* monoclinic F6GeH10N4 (P21/c): r2SCAN+rVV10 ratio of bulk to shear moduli (K/G) 1.73, longitudinal wave velocity 4.49 km/s, shear-wave speed cs 2.56 km/s, mean sound speed 2.85 km/s, Debye characteristic temperature 429 K, minimum lattice thermal conductivity κ_min 1.4 W m⁻¹ K⁻¹
* Zr12CuIn3 (P4/mmm): r2SCAN meta-GGA (remark: metallic, and in good metals electrons carry most of the heat) ratio of bulk to shear moduli (K/G) 2.19, longitudinal wave velocity 4.72 km/s, shear-wave speed cs 2.51 km/s, mean sound speed 2.81 km/s, Debye characteristic temperature 300 K, minimum lattice thermal conductivity κ_min 0.70 W m⁻¹ K⁻¹
* orthorhombic CrIrMoRh (Pmmm): r2SCAN meta-GGA (remark: metallic, and in good metals electrons carry most of the heat) ratio of bulk to shear moduli (K/G) 1.76, longitudinal wave velocity 5.78 km/s, shear-wave speed cs 3.29 km/s, mean sound speed 3.65 km/s, Debye characteristic temperature 451 K, minimum lattice thermal conductivity κ_min 1.2 W m⁻¹ K⁻¹
* orthorhombic AlTaTi (Pnma): r2SCAN meta-GGA (remark: metallic, and in good metals electrons carry most of the heat) ratio of bulk to shear moduli (K/G) 2.05, longitudinal wave velocity 5.39 km/s, shear-wave speed cs 2.93 km/s, mean sound speed 3.27 km/s, Debye characteristic temperature 380 K, minimum lattice thermal conductivity κ_min 0.95 W m⁻¹ K⁻¹
* VNi6Ga (P4/mmm): r2SCAN meta-GGA (remark: metallic, and in good metals electrons carry most of the heat) ratio of bulk to shear moduli (K/G) 2.04, longitudinal wave velocity 6.39 km/s, shear-wave speed cs 3.48 km/s, mean sound speed 3.88 km/s, Debye characteristic temperature 521 K, minimum lattice thermal conductivity κ_min 1.5 W m⁻¹ K⁻¹
* hexagonal CoCuP2Sr2 (P-6m2): r2SCAN meta-GGA ratio of bulk to shear moduli (K/G) 1.48, longitudinal wave velocity 5.20 km/s, shear-wave speed cs 3.10 km/s, mean sound speed 3.43 km/s, Debye characteristic temperature 371 K, minimum lattice thermal conductivity κ_min 0.84 W m⁻¹ K⁻¹
* rhombohedral AlMg2S8Ti3 (R-3m): r2SCAN meta-GGA ratio of bulk to shear moduli (K/G) 2.80, longitudinal wave velocity 6.45 km/s, shear-wave speed cs 3.17 km/s, mean sound speed 3.56 km/s, Debye characteristic temperature 393 K, minimum lattice thermal conductivity κ_min 0.98 W m⁻¹ K⁻¹
* tetragonal CuMnRh6 (P4/mmm): r2SCAN meta-GGA (remark: metallic, and in good metals electrons carry most of the heat) ratio of bulk to shear moduli (K/G) 2.15, longitudinal wave velocity 5.74 km/s, shear-wave speed cs 3.08 km/s, mean sound speed 3.44 km/s, Debye characteristic temperature 430 K, minimum lattice thermal conductivity κ_min 1.2 W m⁻¹ K⁻¹
* Mg3FePt12 (P4/mmm): r2SCAN meta-GGA (remark: metallic, and in good metals electrons carry most of the heat) ratio of bulk to shear moduli (K/G) 2.43, longitudinal wave velocity 4.42 km/s, shear-wave speed cs 2.28 km/s, mean sound speed 2.55 km/s, Debye characteristic temperature 307 K, minimum lattice thermal conductivity κ_min 0.82 W m⁻¹ K⁻¹
* orthorhombic Sc5Ta (Amm2): r2SCAN meta-GGA (remark: metallic, and in good metals electrons carry most of the heat) ratio of bulk to shear moduli (K/G) 1.93, longitudinal wave velocity 4.95 km/s, shear-wave speed cs 2.74 km/s, mean sound speed 3.05 km/s, Debye characteristic temperature 319 K, minimum lattice thermal conductivity κ_min 0.72 W m⁻¹ K⁻¹
* MnCo2PtN (P4/mmm): r2SCAN meta-GGA (remark: metallic, and in good metals electrons carry most of the heat) ratio of bulk to shear moduli (K/G) 2.10, longitudinal wave velocity 5.54 km/s, shear-wave speed cs 2.99 km/s, mean sound speed 3.34 km/s, Debye characteristic temperature 442 K, minimum lattice thermal conductivity κ_min 1.3 W m⁻¹ K⁻¹
* monoclinic PtSn2Sr (P21/m): r2SCAN meta-GGA (remark: metallic, and in good metals electrons carry most of the heat) ratio of bulk to shear moduli (K/G) 2.68, longitudinal wave velocity 3.55 km/s, shear-wave speed cs 1.77 km/s, mean sound speed 1.99 km/s, Debye characteristic temperature 199 K, minimum lattice thermal conductivity κ_min 0.45 W m⁻¹ K⁻¹
* tetragonal Hf6MoPt (I4/mmm): r2SCAN meta-GGA (remark: metallic, and in good metals electrons carry most of the heat) ratio of bulk to shear moduli (K/G) 2.28, longitudinal wave velocity 3.81 km/s, shear-wave speed cs 2.01 km/s, mean sound speed 2.24 km/s, Debye characteristic temperature 246 K, minimum lattice thermal conductivity κ_min 0.59 W m⁻¹ K⁻¹
* tetragonal Au2NbTa2 (I4/mmm): r2SCAN meta-GGA (remark: metallic, and in good metals electrons carry most of the heat) ratio of bulk to shear moduli (K/G) 2.88, longitudinal wave velocity 4.31 km/s, shear-wave speed cs 2.10 km/s, mean sound speed 2.36 km/s, Debye characteristic temperature 270 K, minimum lattice thermal conductivity κ_min 0.70 W m⁻¹ K⁻¹
* orthorhombic La2PtSi3 (Fmmm): r2SCAN meta-GGA (remark: metallic, and in good metals electrons carry most of the heat) ratio of bulk to shear moduli (K/G) 1.55, longitudinal wave velocity 5.19 km/s, shear-wave speed cs 3.05 km/s, mean sound speed 3.38 km/s, Debye characteristic temperature 359 K, minimum lattice thermal conductivity κ_min 0.80 W m⁻¹ K⁻¹ [lab value: LaPt0.5Si1.5 (alloy, hexagonal AlB2-type, P6/mmm): Debye temperature 353 K (calorimetric, specific heat)]
* triclinic O7P2VZn (P-1): r2SCAN+U ratio of bulk to shear moduli (K/G) 2.18, longitudinal wave velocity 7.25 km/s, shear-wave speed cs 3.87 km/s, mean sound speed 4.32 km/s, Debye characteristic temperature 577 K, minimum lattice thermal conductivity κ_min 1.7 W m⁻¹ K⁻¹
* rhombohedral HNSr2 (R-3m): r2SCAN meta-GGA ratio of bulk to shear moduli (K/G) 1.39, longitudinal wave velocity 4.63 km/s, shear-wave speed cs 2.81 km/s, mean sound speed 3.10 km/s, Debye characteristic temperature 341 K, minimum lattice thermal conductivity κ_min 0.78 W m⁻¹ K⁻¹
* triclinic MnNi2O24P6V3 (P1): r2SCAN+U ratio of bulk to shear moduli (K/G) 2.75, longitudinal wave velocity 7.89 km/s, shear-wave speed cs 3.91 km/s, mean sound speed 4.38 km/s, Debye characteristic temperature 573 K, minimum lattice thermal conductivity κ_min 1.7 W m⁻¹ K⁻¹
* monoclinic Cu2SiTe3 (Cc): r2SCAN+rVV10 ratio of bulk to shear moduli (K/G) 2.14, longitudinal wave velocity 4.15 km/s, shear-wave speed cs 2.22 km/s, mean sound speed 2.48 km/s, Debye characteristic temperature 251 K, minimum lattice thermal conductivity κ_min 0.55 W m⁻¹ K⁻¹
* orthorhombic C18H10FeN6Ni (Pnnm): r2SCAN+rVV10 ratio of bulk to shear moduli (K/G) 2.16, longitudinal wave velocity 4.96 km/s, shear-wave speed cs 2.66 km/s, mean sound speed 2.97 km/s, Debye characteristic temperature 396 K, minimum lattice thermal conductivity κ_min 1.2 W m⁻¹ K⁻¹
* tetragonal In6NiSr (P4/mmm): r2SCAN meta-GGA (remark: metallic, and in good metals electrons carry most of the heat) ratio of bulk to shear moduli (K/G) 2.18, longitudinal wave velocity 3.56 km/s, shear-wave speed cs 1.90 km/s, mean sound speed 2.12 km/s, Debye characteristic temperature 217 K, minimum lattice thermal conductivity κ_min 0.48 W m⁻¹ K⁻¹
* tetragonal BiSr2 (I4/mmm): r2SCAN+rVV10 (remark: metallic, and in good metals electrons carry most of the heat) ratio of bulk to shear moduli (K/G) 1.32, longitudinal wave velocity 3.21 km/s, shear-wave speed cs 1.97 km/s, mean sound speed 2.17 km/s, Debye characteristic temperature 191 K, minimum lattice thermal conductivity κ_min 0.35 W m⁻¹ K⁻¹
* Cs2HfMo3O12 (C2/c): r2SCAN meta-GGA ratio of bulk to shear moduli (K/G) 1.91, longitudinal wave velocity 3.10 km/s, shear-wave speed cs 1.72 km/s, mean sound speed 1.92 km/s, Debye characteristic temperature 212 K, minimum lattice thermal conductivity κ_min 0.50 W m⁻¹ K⁻¹
* tetragonal GeLaPd2Sb (P4/nmm): r2SCAN meta-GGA (remark: metallic, and in good metals electrons carry most of the heat) ratio of bulk to shear moduli (K/G) 3.01, longitudinal wave velocity 4.29 km/s, shear-wave speed cs 2.06 km/s, mean sound speed 2.32 km/s, Debye characteristic temperature 250 K, minimum lattice thermal conductivity κ_min 0.61 W m⁻¹ K⁻¹